DFT results

compound & space group & functional & result & experiment \\
\hline
Ba9Sc2Si6O24 & R-3 & hybrid DFT (HSE06) & optical permittivity ε_opt 3.21; refractive index 1.79; linear birefringence 0.011; reflectance R (hν < E_g) 0.081; electronic dipole polarizability 62.8 Å³ per formula unit & - \\
BaCoO2 & P3_121, No. 152 & r²SCAN+U and HSE06 & optical permittivity ε_opt 3.93; ε_ion 9.14; refractive index 1.98; linear birefringence 0.028; reflectance R (hν < E_g) 0.108; electronic dipole polarizability 7.94 Å³ per formula unit & - \\
beta-TeO2 & - & hybrid DFT (HSE06) & optical permittivity ε_opt 4.57; refractive index 2.14; linear birefringence 0.287; reflectance R (hν < E_g) 0.132; electronic dipole polarizability 5.93 Å³ per formula unit & refractive index 2.18 (tellurite, orthorhombic, at 671 nm), size of the birefringence 0.35 (tellurite, single crystal, at 671 nm); TeO2 (alpha, tetragonal paratellurite, P41212): electronic permittivity 5.38 (single crystal, along c, 300 K, FT-IR reflectance) \\
HfSi2O6 & C2/c, No. 15 & DFT (r2SCAN) & optical permittivity ε_opt 2.93; frequency of the lowest-lying optic mode at the zone centre 95 cm⁻¹; highest Γ-point phonon frequency including LO–TO splitting 1195 cm⁻¹ & - \\
ilmenite-type LiAsO3 & R-3, No. 148 & hybrid DFT (HSE06) & optical permittivity ε_opt 3.19; frequency of the lowest-lying optic mode at the zone centre 209 cm⁻¹; highest Γ-point phonon frequency including LO–TO splitting 801 cm⁻¹ & - \\
Gd2(C3H2O6)3·6H2O & R32, No. 155 & r²SCAN+rVV10 and HSE06 & optical permittivity ε_opt 2.33; ε_ion 2.35; refractive index 1.53; linear birefringence 0.038; reflectance R (hν < E_g) 0.043; electronic dipole polarizability 39.8 Å³ per formula unit & - \\
La5Y3O12 & I2_12_12_1, No. 24 & hybrid DFT (HSE06) & optical permittivity ε_opt 3.68; refractive index 1.92; linear birefringence 0.003; reflectance R (hν < E_g) 0.099; electronic dipole polarizability 38.5 Å³ per formula unit & - \\
inverse spinel Co2TiO4 & Imma, No. 74 & r²SCAN+U and HSE06 & optical permittivity ε_opt 4.89; ε_ion 59.8; refractive index 2.21; linear birefringence 0.145; reflectance R (hν < E_g) 0.142; electronic dipole polarizability 10.2 Å³ per formula unit & - \\
Mn2TiS6 & P-3m1 & hybrid DFT (HSE06) & optical permittivity ε_opt 14.2; refractive index 3.77; linear birefringence 1.573; reflectance R (hν < E_g) 0.337; electronic dipole polarizability 32.6 Å³ per formula unit & - \\
Ca3InP3 & Pnma, No. 62 & hybrid DFT (HSE06) & optical permittivity ε_opt 7.90; refractive index 2.81; linear birefringence 0.049; reflectance R (hν < E_g) 0.226; electronic dipole polarizability 28.1 Å³ per formula unit & - \\
Sb2TeS2 & R-3m, No. 166 & hybrid DFT (HSE06) & optical permittivity ε_opt 19.2; refractive index 4.38; linear birefringence 1.587; reflectance R (hν < E_g) 0.395; electronic dipole polarizability 27.6 Å³ per formula unit & - \\
Ca2Ga2Se2S3 & P-3m1, No. 164 & r²SCAN and r²SCAN+rVV10 & optical permittivity ε_opt 5.47; ε_ion 4.29; refractive index 2.34; linear birefringence 0.133; reflectance R (hν < E_g) 0.161; electronic dipole polarizability 30.9 Å³ per formula unit & - \\
Ag3PS4 & Pmn2_1, No. 31 & DFT (r2SCAN) & optical permittivity ε_opt 6.45; ε_ion 2.85; refractive index 2.54; linear birefringence 0.051; reflectance R (hν < E_g) 0.189; electronic dipole polarizability 26.4 Å³ per formula unit & - \\
CaHPO4·2H2O & Cc, No. 9 & r²SCAN and r²SCAN+rVV10 & optical permittivity ε_opt 2.47; ε_ion 3.59; refractive index 1.57; linear birefringence 0.011; reflectance R (hν < E_g) 0.050; electronic dipole polarizability 9.35 Å³ per formula unit & refractive index 1.546 (brushite, at 589 nm, single listed index), size of the birefringence 0.012 (brushite) \\
ScVO4 & P2/c & hybrid DFT (HSE06) & optical permittivity ε_opt 5.42; refractive index 2.33; linear birefringence 0.175; reflectance R (hν < E_g) 0.159; electronic dipole polarizability 8.71 Å³ per formula unit & - \\
ZnIn2SeS3 & P1, No. 1 & hybrid DFT (HSE06) & optical permittivity ε_opt 5.64; refractive index 2.38; linear birefringence 0.018; reflectance R (hν < E_g) 0.166; electronic dipole polarizability 24.8 Å³ per formula unit & - \\